[r²SCAN, from the Fermi surface] Hf₄BaSe₈ (R3̄m): average plasma frequency = 2.80 eV
[r²SCAN, from the Fermi surface] Ni₃V₂P₃ (Amm2): average plasma frequency = 1.51 eV
[r²SCAN+rVV10, from the Fermi surface] InPd₂Pr (P6₃/mmc): average plasma frequency = 4.80 eV
[r²SCAN+rVV10, from the Fermi surface] Ca7Zn4Ga4 (P-43m): average plasma frequency = 0.90 eV
[r²SCAN, from the Fermi surface] TaS2 (R-3m): average plasma frequency = 4.75 eV; vs observed: TaS2 (P63/mmc): plasma energy 2.98 eV (single crystal, in the basal plane, in-plane reflectivity)
[r²SCAN, from the Fermi surface] Ni₂BaGe₂ (I4/mmm): average plasma frequency = 4.57 eV
[r²SCAN, from the Fermi surface] Nb₈S (Amm2): average plasma frequency = 4.82 eV
[r²SCAN, from the Fermi surface] Cu₄CsP₂ (Cmmm): average plasma frequency = 4.07 eV
[r²SCAN, from the Fermi surface] PdLi₂H₃ (R3̄m): average plasma frequency = 3.97 eV
[r²SCAN, from the Fermi surface] OsScB₂ (Pnma): average plasma frequency = 2.03 eV
[r²SCAN, from the Fermi surface] PtPdTe₂ (R3m): average plasma frequency = 6.32 eV
[r²SCAN, from the Fermi surface] InRuSc₂ (Fm3̄m): average plasma frequency = 4.50 eV